Computed values

compound; symmetry; case; method; cell volume per atom [A^3/atom]; lab value
MgZnSn2Sb4; I-42m; -; r2SCAN+rVV10; 32.7; -
Te; P3₁21, no. 152; [0001] axis strained uniaxially by -1.2%; r²SCAN; 36.3; unstrained Te (P3121): volume = 33.99 Å³/atom (diffraction)
O₂Pb; C2/m, no. 12; pressurized to 12 GPa; GGA-PBEsol; 11.8; O2Pb (P42/mnm) at ambient pressure: volume = 13.88 Å³/atom (diffraction)
AlO₃Sc; R3̄, no. 148; -; TM; 10.1; AlO3Sc (Pnma): volume = 9.30 Å³/atom (293 K, diffraction)